Computed values

- tetragonal FeCsO2 [I-42d]: DFT-r2SCAN E_f -1.79 eV atom⁻¹
- rock salt scandium phosphide: DFT-PBEsol dimensionless electron–phonon coupling λ_el-ph 0.120, electronic MFP λ_e (T = 300 K) 29.98 nm
- hcp calcium [P63/mmc]: DFT-r2SCAN cell volume per atom 43.4 Å^3/atom; vs lab value: Ca (Fm-3m): volume = 43.34 Å³/atom (diffraction)
- orthorhombic TiNa2GeO5 [Ima2]: DFT-r2SCAN crystal density 3.91 g cm⁻³, formation energy ΔE_cp relative to the most competing phases 32 meV atom⁻¹, cohesive energy of the solid 5.18 eV atom⁻¹; vs lab value: TiNa2GeO5 (P4/nmm): density = 3.56 g/cm³ (single crystal, X-ray density, X-ray diffraction)
- CaMn2O4 [Fddd], Ni substituting for Mn, 1 in 8: WC total spin magnetic moment of the cell 1 μ_B, largest on-site spin moment 3.561 μ_B
- Hf3ZrN4 [Cmmm], +2% biaxial strain in the (001) plane: DFT-PBE computed bandgap 0.00 eV
- seifertite (SiO2) [Pbcn]: DFT-PBE crystal density 4.22 g cm⁻³, formation energy ΔE_cp relative to the most competing phases 256 meV atom⁻¹, cohesive energy of the solid 6.13 eV atom⁻¹; vs lab value: density = 4.3 g/cm³ (seifertite); SiO2 (phase not stated): cohesive energy = 6.43 eV per atom (heats of formation)
- monoclinic Zr2Ba5O9 [P2/c], temperature: 300: Boltzmann equation in PET-MAD, on a structure that the potential relaxed and DFT didn't isotropic average of the lattice thermal conductivity κ_l at 300 K from MLP-based BTE calculations 1.34 W/m·K, largest principal value of the lattice thermal conductivity tensor at 300 K (machine learning interatomic potential, phonon BTE) 1.71 W/m·K, lowest principal lattice thermal conductivity (LTC) at 300 K from a phonon BTE calculation with a machine learning potential (MLP) 1.07 W/m·K, lattice thermal conductivity anisotropy ratio κ_max/κ_min at 300 K (BTE, machine-learned potential) 1.59, isotopically pure mean κ_L at 300 K (MLIP, BTE) 1.34 W/m·K, avg. phonon linewidth/frequency (300 K, BTE, ML potential) 6.4 %
- GaBP2 [R3m]: PET-MAD-S 1.6+D3(BJ) (machine-learned potential) frequency of the lowest Γ-point optical mode (negative values denote imaginary frequencies) 132.7 1/cm
- Rb2ZrF6 [P-3m1]: DFT-r2SCAN E_f -3.69 eV atom⁻¹
- cubic IrCoFe2 [Fm-3m]: r2SCAN+rVV10 net magnetization 2.15 T, energy of the lowest non-ferromagnetic order relative to the ferromagnetic state 135.8 meV per magnetic atom
- rock salt lanthanum antimonide: DFT-r2SCAN total magnetic moment per atom 0.00 μB per atom